Calculated properties

Compound, Symmetry, System, Functional, Calculated band-gap energy [eV], experimental value
Ba5Mg2Sb5F, Cmcm, -, r2SCAN+rVV10, 0.09, -
VGaO3, C2/c, random alloy, HSE, 2.58, -
BaAu4Sn, F-43m, -, GGA-PBEsol, 0.00, -
fluorite-type PtSn2, Fm-3m, "+1.5% biaxial strain in the (111) plane, other dimensions held", MS1, 0.00, -
AgZnGaTe3, C222_1, -, HSE, 1.37, -
Cs6Ba2CaI12, R-3, -, HSE, 4.68, -
FrMgInF6, Imma, -, HSE, 6.81, -
huntite-type YAl3B4O12, -, -, HSE, 7.40, optical gap = 7.29 eV (vacuum-ultraviolet transmission cutoff)
Y4CuTe8, Pc, -, r2SCAN+rVV10, 0.00, -
Zr3MoAu2, P4/mmm, -, TPSS, 0.00, -
Rb2Zn3O4, C2/c, -, HSE, 3.14, -
USn2F8, C2/m, -, HSE, 3.51, -
AuSnBi, F-43m, -, sX-LDA, 0.00, -
Si2N2O, Cmc21, +2.25% shear strain between [001] and [100], HSE, 6.57, -
MgZn4Co6O16, Cm, -, HSE, 1.46, -
GdInTeSe, R3m, -, HSE, 0.74, -